DFT results

PBEsol run on LaVO4 [#50] (remark: doubtful: differences from other cells or methods may come from unequal k-meshes, smearings or other settings) finished: mean linear thermal expansion coefficient at 300 K = 7.816 10⁻⁶/K, mean Grüneisen parameter at 300 K = 1.272 [expt.: LaVO4 (P21/c): linear thermal expansion coefficient 9.74 10⁻⁶/K (303 to 1173 K, high-temperature powder XRD)]